Simulation summary

## ordered Cs$_{0.5}$Li$_{0.5}$TlBr$_{4}$ in R32
r2SCAN+rVV10 results
calculated direct gap E$_{g}$,dir with spin-orbit coupling included: 1.97 eV

## NaAuS$_{4}$O$_{14}$ in P2$_{1}$/c
r²SCAN results
calculated direct gap E$_{g}$,dir with spin-orbit coupling included: 2.42 eV

## Ba$_{2}$AgSbO$_{6}$ in I4/m
r²SCAN results
calculated direct gap E$_{g}$,dir with spin-orbit coupling included: 1.09 eV

## 3R-tungsten diselenide in R3m
r2SCAN+rVV10 results
calculated direct gap E$_{g}$,dir with spin-orbit coupling included: 1.41 eV
experimental value: WSe2 (P63/mmc): smallest direct gap = 1.62 eV (spectroscopic ellipsometry)

## Tl2AgBiCl6 in P21/c
r2SCAN+rVV10 results
calculated direct gap E$_{g}$,dir with spin-orbit coupling included: 1.98 eV

## C8H8ClIO in P21/c
r2SCAN+rVV10 results
calculated direct gap E$_{g}$,dir with spin-orbit coupling included: 3.77 eV